Calculations on C8H5N4NaO4 (P-1) with r2SCAN+rVV10 yield a mean atomic volume of 11.2 Å³/atom. Experiment gives it a volume of 11.84 Å³/atom (296 K, diffraction). With DFT (r2SCAN), we obtain for Mg2PdGa3 (Pmm2) an average volume of magnesium atoms by Bader partitioning of 6.3 Å^3, an average volume of palladium atoms by Bader partitioning of 25.2 Å^3 and an average volume of gallium atoms by Bader partitioning of 22.3 Å^3. Calculations on the Se vacancy (V_Se) in Sb₂SeS₂ (R3̄m, #166) (in the growth limit that most favours this defect) with r2SCAN+rVV10 with HSE06 band edges (remark: further charges may be stable) yield an E_form (EF at midgap) of -0.51 eV. With hybrid DFT (HSE06), we obtain for SnGaAu₂Sr (I4̄m2, #119) a lowest zone-centre optic mode frequency (negative when imaginary) of 43.67 cm^-1. Calculations on YTaN2O (Pmc21) (at 10 GPa) with SOGGA yield a mean atomic volume of 11.7 Å³/atom. Calculations on interstitial O in Ge(SeO3)2 (P21/c) with hybrid DFT (HSE06) yield a (+/0) charge transition level above the VBM of 0.36 eV, a (+/0) charge transition level below the CBM of 5.46 eV, a (0/2−) charge transition level above the VBM of 4.00 eV and a (0/2−) charge transition level below the CBM of 1.82 eV. Calculations on Sb₂S₃(100) with a BiOBr(001) overlayer with r2SCAN+rVV10 yield a W_sep of 0.216 J m-2, a shortest interatomic distance across the interface of 3.48 Å and a dipole-induced potential shift at the interface of -0.0842 eV. With hybrid DFT (HSE06), we obtain for C15 Cr₂Nb (Fd3̄m, #227) (under uniaxial strain of -0.8% in the [001] direction) a density of states within about 0.2 eV of the Fermi energy of 0.574 states/eV per atom, an E_strained − E_unstrained of 0.225 meV per atom and an applied uniaxial stress (σ > 0 for tension) of -0.439 GPa. Calculations on Ru₂MoV₃ (P4/mmm, #123) with DFT (r2SCAN) yield a mean-field transition temperature TMF of 191 K, a Curie-Weiss temperature θCW of 191 K and a width of the magnon spectrum of 281 meV. With DFT (r2SCAN), we obtain for Zr5Al3 (I4/mcm) (-2.25% uniaxial strain along [001]) a mean atomic volume of 20.4 Å³/atom. Calculations on AgGeSbO₅ (C2/c, #15) with r2SCAN + SOC (remark: The undoped crystal's own electrons and holes change the coefficient by 10 μV/K or more up to 10¹⁸ per cm³ at 600 K and up to 10²⁰ at 900 K, and the second set's often at heavier doping and lower temperature too. Those values, of which some even have their sign reversed, hang on the gap, and on giving electrons and holes the same relaxation time. r2SCAN usually makes a gap too narrow. HSE06 gives these bands a gap of 2.05 eV; The holes are so heavy that they may hop rather than move in bands, which the calculation assumes) yield a σ/τ (undoped, best-conducting axis, 600 K) of 0.0046 ×10¹⁸ per Ω m s, a σ/τ (undoped, best-conducting axis, 900 K) of 0.12 ×10¹⁸ per Ω m s, a second-largest eigenvalue of the σ/τ tensor at zero doping and 600 K of 0.0044 ×10¹⁸ per Ω m s, a second-largest eigenvalue of the σ/τ tensor at zero doping and 900 K of 0.12 ×10¹⁸ per Ω m s, a lowest principal conductivity over scattering time at 600 K without doping of 0.0039 ×10¹⁸ per Ω m s and a lowest principal conductivity over scattering time at 900 K without doping of 0.10 ×10¹⁸ per Ω m s. Calculations on TiTa2O7 (P21/c) with r2SCAN+rVV10 yield a calculated density of 7.64 g/cm^3 and a cohesion energy of 7.35 eV per atom. With DFT (r2SCAN), we obtain for Ru₂La₃Si₃ (C2/m, #12) a density of states within about 0.2 eV of the Fermi energy of 0.385 states/eV per atom. With DFT (r2SCAN), we obtain for C11b Ni₂Ta an intensity reflection coefficient at 450 nm of 58 %, an intensity reflection coefficient at 550 nm of 51 %, an intensity reflection coefficient at 633 nm of 51 % and an intensity reflection coefficient at 650 nm of 50 %. Calculations on Zr₄SiC₂ (Cmcm, #63) with DFT (r2SCAN) yield a number of electrons per f.u. not assigned to any atom of 0.03. Calculations on CuLa₃O₅ (C2/m, #12) with DFT (r2SCAN) yield a calculated Eg (direct) of 2.31 eV. With DFT (r2SCAN), we obtain for Zn₄O₃S (I4̄2m, #121) (under uniaxial strain of +0.8% in the [110] direction) an electron effective mass m* of 0.18 m_e. Calculations on interstitial Pd in HfO2 (Pca21) with hybrid DFT (HSE06) (remark: further charges may be stable) yield a (0/2−) charge transition level above the VBM of 4.88 eV, a (0/2−) charge transition level below the CBM of 1.21 eV, a (2−/3−) charge transition level above the VBM of 5.33 eV, a (2−/3−) charge transition level below the CBM of 0.75 eV, a (3−/4−) charge transition level above the VBM of 5.80 eV and a (3−/4−) charge transition level below the CBM of 0.29 eV. Calculations on EuPtAs (I41md) with DFT (r2SCAN) yield an electric field gradient Vzz at Eu of 1.14 ×10²¹ V/m², a europium electric field gradient (EFG) asymmetry parameter of 0.61, an absolute value of eQV_zz/h at the europium nucleus of 24.9 MHz, a maximum europium nuclear quadrupole resonance (NQR) frequency of 7.03 MHz, an electric field gradient Vzz at As of -6.87 ×10²¹ V/m² and an arsenic electric field gradient (EFG) asymmetry parameter of 0.11. With PET-MAD-S 1.6 (machine-learned potential), we obtain for L12 CuAu₃ (-1% equibiaxial strain in (110)) a mean atomic volume of 16.2 Å³/atom. In experiments on unstrained CuAu3 (Pm-3m), the volume is 15.76 Å³/atom (diffraction). With DFT (r2SCAN), we obtain for GaSi₂₃ (Pm3̄n, #223) (temp. 600 K) a median free path of the heat carriers of 14 nm, a median group velocity vg of the heat carriers of 4.1 km s⁻¹ and a median τ of heat-carrying phonons of 3.4 ps. Calculations on chalcopyrite CGSe with vdW-DF-cx yield a bulk modulus K of 68 GPa. As measured, it has a bulk modulus of 71 GPa (chalcopyrite). Calculations on CaY2Ga9 (P4/mmm) with DFT (r2SCAN) yield an intensity reflection coefficient at 450 nm of 75 %, an intensity reflection coefficient at 550 nm of 76 %, an intensity reflection coefficient at 633 nm of 75 % and an intensity reflection coefficient at 650 nm of 75 %. Calculations on Fe₃Ba₃Se₇ (P6₃mc, #186) with r2SCAN+rVV10 yield an E_above_hull of 0.0 meV per atom, a cohesion energy of 4.45 eV per atom and a calculated density of 5.02 g/cm^3. Calculations on electrons in Ge₃Se₂S (C2/m, #12) with r2SCAN + SOC (remark: The undoped crystal's own electrons and holes change the coefficient by 10 μV/K or more up to 10¹⁹ per cm³ at 300 K, up to 10¹⁹ at 600 K and up to 10²⁰ at 900 K, and the second set's often at heavier doping and lower temperature too. Those values, of which some even have their sign reversed, hang on the overlap, and on giving electrons and holes the same relaxation time. r2SCAN can close a real gap. HSE06 gives these bands a gap of 0.15 eV) yield a peak thermoelectric power factor per relaxation time at 300 K of 17 ×10¹⁰ W/(m K² s), a peak thermoelectric power factor per relaxation time at 600 K of 66 ×10¹⁰ W/(m K² s) and a peak thermoelectric power factor per relaxation time at 900 K of 130 ×10¹⁰ W/(m K² s). Calculations on BaTiS3 (R-3c) with r2SCANh yield a calculated smallest valence-to-conduction band gap at the same k-point of 0.750 eV. Experimentally, BaTiS3 (quasi-1D hexagonal, P63cm) has a band gap of 0.35 eV (polarised infrared transmission). With r2SCAN+U, we obtain for orthorhombic FeLuO₃ a hole effective mass along [100] of 2.4 m_e, a hole mass parallel to the c-axis of 3.0 m_e and a hole mass along the b-axis of 8.2 m_e. Calculations on Ni₂Fe₃SbP₆O₂₄ (R3, #146) with r2SCAN+U yield a Ni 3d orbital occupancy per atom of 8.2, an occupied Ni 3d band center relative to the valence band maximum of -2.93 eV, a Fe 3d orbital occupancy per atom of 5.6, an occupied Fe 3d band center relative to the valence band maximum of -5.60 eV, a Sb 5s orbital occupancy per atom of 0.7 and an occupied Sb 5s band center relative to the valence band maximum of -10.45 eV. With DFT (PBEsol), we obtain for the (110) surface plane of NiPdPtMo (P4mm, #99) (film thickness 5.7 Å) a surface energy σ of 2.54 J m-2. Calculations on ZnCuY (C2/m, #12) with DFT (r2SCAN) yield a bulk modulus K of 82 GPa. Calculations on a CaF₂(110)/K₃AuO(110) heterostructure with r2SCAN+rVV10 with HSE06 band edges yield a ΔEv (CaF₂ relative to K₃AuO) of -4.48 eV and a ΔEc (CaF₂ relative to K₃AuO) of 3.60 eV. Calculations on SnPbMg₂Se₄ (Pmm2, #25) with GAM yield an electron effective mass m* of 0.23 m_e.